First-principles data

Crystal & Symmetry & System & measured & Theory & Remark & Result \\
\hline
AlBaO$_{6}$TiY & Cm, no. 8 & - & - & HSEsol & - & calculated minimum direct band gap 3.72 eV; D$_{calc}$ 5.93 g/cc; formation energy ΔE$_{cp}$ relative to the most competing phases 79 meV atom⁻¹ \\
CoS$_{2}$ & Pa-3, no. 205 & - & saturation moment per atom 0.3167 μB (cubic pyrite, single crystal, 2 K, SQUID magnetometry) & rev-vdW-DF2 & - & total magnetic moment per atom 0.33 μB/atom \\
TiMnCoGe & F-43m & (110) surface, 4.1 Å film & - & PBEsol & - & largest local magnetic moment (spin contribution) 2.041 μ_B \\
Cu4HfSe4 & I-42m & - & - & r²SCAN & - & shear elastic modulus 31.4 GPa; Young's modulus 81.4 GPa; Poisson coefficient 0.30; D$_{calc}$ 6.68 g/cc; B 66.2 GPa; A^U 0.14 \\
largely disordered LaPd electrode on a-HfSiO$_{4}$, with 2 O/nm² at the interface & - & - & - & r²SCAN & a learned potential made the glass; this method failed its lab check & EWF 3.655 eV \\
F$_{6}$K$_{2}$LaRb & R3, no. 146 & - & - & r²SCAN & - & abs(C$_{Q}$) for La 25.1 MHz; highest La NQR frequency 5.38 MHz \\
LiHgPd2F8 & C2/m & - & - & HSE06 & - & magnitude of the largest Pd magnetic moment within atomic spheres 0.31 μ_B \\
double perovskite O$_{6}$SbSr$_{2}$Y & - & $\mathrm{Mn_{Sb}}$ center & - & r²SCAN with HSE06 band edges & - & no. of unpaired e⁻ (charge -1) 3; no. of unpaired e⁻ (charge -2) 4; no. of unpaired e⁻ (charge -3) 5 \\
Sb$_{4}$TeY$_{5}$ & Immm, no. 71 & - & - & G0W0@r²SCAN & - & hot-electron lifetime at 2 eV (G0W0) 7.2 fs; electron inelastic mean free path λ at 2 eV in the G0W0 approximation 3.2 nm; electron inelastic mean free path λ at 5 eV in the G0W0 approximation 1.1 nm; G0W0 hole lifetime at 2 eV 14.9 fs; inelastic scattering length of holes at 2 eV in the G0W0 approximation 4.9 nm \\
CsFS$_{2}$Th & P2$_{1}$/m, no. 11 & - & - & r²SCAN+rVV10 & - & 5p-projected electron count per Cs site in the occupied bands 6.0; occupied Cs 5p band centre relative to the VBM -6.82 eV; 6d-projected electron count per Th site in the occupied bands 2.0; occupied Th 6d band centre relative to the VBM -2.87 eV; 5f-projected electron count per Th site in the occupied bands 0.6; occupied Th 5f band centre relative to the VBM -1.18 eV \\
Zr2VAu & P4/mmm & - & - & r²SCAN & - & ρλ along the worst axis 19.4 ×10⁻¹⁶ Ω m² \\
AuHf$_{3}$Mn$_{2}$ & P4/mmm, no. 123 & - & - & r²SCAN & - & Drude plasma frequency 3.88 eV; √⟨v_F²⟩ 3.20 ×10⁵ m/s; electrical resistivity times electron MFP 11.4 ×10⁻¹⁶ Ω m²; minimum plasma frequency 1.78 eV; largest intraband plasma frequency 4.59 eV; resistivity–mean free path product along the best axis 8.38 ×10⁻¹⁶ Ω m² \\
Al$_{3}$Co & C2/m, no. 12 & - & - & r²SCAN & - & N_3d(E$_{F}$) of Co in states/(eV·Co atom) 0.42; N_3p(E$_{F}$) of Al in states/(eV·Al atom) 0.14 \\
C$_{20}$H$_{12}$ClO$_{2}$PS & P-1, no. 2 & - & - & r²SCAN+rVV10 & - & main component V$_{zz}$ of the EFG tensor at P -13.3 ×10²¹ V/m²; EFG asymmetry parameter η at the P site 0.04; main component V$_{zz}$ of the EFG tensor at S -22.7 ×10²¹ V/m²; EFG asymmetry parameter η at the S site 0.75; abs(C$_{Q}$) for S 38.0 MHz; highest S NQR frequency 20.7 MHz \\
MgO$_{3}$Zn$_{2}$ & Cc, no. 9 & - & - & r²SCAN & - & dE_g/dT at 300 K -0.49 meV/K; energy gap shift due to zero-point motion -321 meV; total bandgap shift (zero-point + thermal) at 300 K -400 meV; change in band gap from 0 to 300 K -79 meV; average electronic permittivity ε$_{el}$ 3.70 \\
Ca$_{2}$O$_{6}$RhZn & C2/m, no. 12 & under 10 GPa pressure & - & r²SCAN & - & optical absorption threshold at 10 per micron 0.703 eV; optical reflectivity at a wavelength of 589 nm 22.71 %; n(589 nm) 1.775; k at 589 nm 1.219; n(193 nm) 1.398; k at 193 nm 0.741 \\